Computed values

Calculations on cubic mercury(II) fluoride (Fm$\bar{3}$m) with HSE06@PBE yield a calculated band gap of 2.97 eV.

Calculations on tetragonal W$_{2}$TaMo (P4/mmm) (on the lattice of TiTaW2) with GGA-PBEsol yield a ⟨d$_{NN}$⟩ of 2.751 angstrom and an average of the 8 shortest interatomic distances from the Mo site of 2.751 angstrom.

Calculations on rhombohedral VCrO$_{3}$ (R$\bar{3}$) (start: r²SCAN) with G0W0@r2SCAN yield a spin splitting of the conduction band edge (r2SCAN+G0W0) of 0.00 eV and an energy separation between the spin-up and spin-down valence band maxima in single-shot GW starting from r2SCAN of 0.00 eV.

With r²SCAN, we obtain for rhombohedral RhFe$_{6}$Mn (R$\bar{3}$m) a net magnetization of 2.66 μ_B/atom.

Calculations on rhombohedral Sn$_{2}$GeSi (R3m) (-3% uniaxial strain along [0001]) with GGA-PBEsol (remark: doubtful) yield an average Fermi velocity of 4.501 10⁵ m/s.

With PBE+D3(BJ), we obtain for a sheet of W2Mo2Se7Te (Pm) (2 layers) an energy of cleavage of 0.58 J/m^2.

Calculations on hexagonal Sn$_{3}$Ba (P6$_{3}$/mmc) with linear response in PBEsol yield a dimensionless e-ph coupling constant of 0.61.

Calculations on LiPaN2 (I41/amd) with r2SCAN, of the electrons alone, at long wavelengths yield a refractive index of 2.740 and a birefringence δ of 0.042.

Calculations on ZB indium(III) phosphide (-1% uniaxial strain along [111]) with GGA-PBE yield a calculated band gap of 0.65 eV. Experimentally, unstrained InP (zincblende, F-43m) has a band gap of 1.34 eV (298 K, direct).

Calculations on tetragonal Rh$_{2}$Mg$_{3}$Ba (P4/nmm) with r²SCAN yield a highest Γ-point phonon frequency without LO–TO splitting of 328 1/cm, a lowest optical phonon frequency of 16 1/cm and an in-phase vibration frequency of Ba and its periodic replicas of 39 1/cm.

With r2SCAN, of the electrons alone, at long wavelengths, we obtain for trigonal Be$_{2}$NaK$_{3}$F$_{8}$ (P$\bar{3}$m1) a birefringence δ of 0.007 and a refractive index of 1.381.

Calculations on rhombohedral InTaHfC (R3m) with r²SCAN yield a modulus of elasticity in shear of 94.1 GPa and a Young's modulus E of 236 GPa.

With r²SCAN, we obtain for tetragonal Zn$_{2}$MgY$_{2}$ (I4/mmm) a mass per unit volume of 4.85 g/cm^3, an energy above the convex hull of competing phases of 184 meV atom⁻¹, an atomisation energy per atom of 2.74 eV atom⁻¹ and a total density of states (TDOS) at E$_{F}$ of 0.41 per eV per atom.

Calculations on tetragonal CdMgTe$_{2}$ (P$\bar{4}$m2) with r2SCAN+rVV10 yield a mass per unit volume of 4.79 g/cm^3 and an atomisation energy per atom of 2.81 eV atom⁻¹.

Calculations on hexagonal vanadium diboride (at 10 GPa) with GGA-PBEsol yield a mean atomic volume of 7.4 Å3/atom. Experiment gives VB2 (P6/mmm) at ambient pressure a volume of 7.82 Å³/atom (diffraction).

Calculations on monoclinic Rb$_{2}$Se$_{5}$ (C2/m) with r2SCAN+rVV10 yield a mass per unit volume of 4.42 g/cm^3, an energy above the convex hull of competing phases of -10 meV atom⁻¹ and an atomisation energy per atom of 2.87 eV atom⁻¹.

Calculations on tetragonal RbH$_{2}$I$_{2}$ (P$\bar{4}$m2) with r²SCAN yield a mass per unit volume of 3.68 g/cm^3, an energy above the convex hull of competing phases of 21 meV atom⁻¹ and an atomisation energy per atom of 2.27 eV atom⁻¹.

Calculations on a 2D sheet of monoclinic SnZrS$_{2}$Se$_{2}$ (Pm) (1 layer) with PBE+D3(BJ) yield an energy of cleavage of 0.37 J/m^2.

With r2SCAN+rVV10, we obtain for monoclinic P$_{2}$Se$_{2}$S (C2) a minimum optical phonon frequency at q = 0 of 44 1/cm and a highest zone-centre phonon wavenumber with the longitudinal-optical (LO) correction of 485 1/cm.

With PET-OMat-S (machine-learned potential), we obtain for tetragonal AlGaP$_{2}$ (P$\bar{4}$m2) a lowest zone-centre optic mode frequency (negative when imaginary) of 121.5 1/cm, an average lattice thermal conductivity at 300 K of 43.69 W/(m·K), a phonon thermal conductivity perpendicular to the c-axis at 300 K of 47.70 W/(m·K), a phonon thermal conductivity along the c-axis at 300 K of 35.66 W/(m·K) and a κ$_{l}$,avg (300 K, no isotope scattering) of 44.86 W/(m·K).

Calculations on trigonal Ga$_{11}$As$_{9}$Te$_{2}$ (P3m1) with r²SCAN yield a formation energy per atom of -0.40 eV atom⁻¹.

Calculations on Cs2Te2O5 (Amm2) with HSE06 with spin-orbit coupling yield a fraction of the CBM spin texture along a single axis (HSE06) of 98 %, a CBM spin splitting (HSE06) of 20 meV, a HSE06+SOC band gap of 3.16 eV, a uniaxial share of the spin texture around the valence band maximum, calculated with HSE06 of 51 %, a HSE06 spin splitting at the valence band maximum of 12 meV and a Rashba parameter at the conduction band minimum (HSE06) of 0.51 eV Å.

Calculations on rhombohedral TcCuO$_{4}$ (R3) with r²SCAN yield a calculated band gap of 1.34 eV.

With r²SCAN, we obtain for monoclinic selenium(IV) oxide (Cc) a mass per unit volume of 3.89 g/cm^3, an energy above the convex hull of competing phases of 43 meV atom⁻¹ and an atomisation energy per atom of 3.40 eV atom⁻¹. Experiment gives SeO2 (selenolite, tetragonal, P42/mbc) a density of 4.161 g/cm³ (299 K, X-ray diffraction).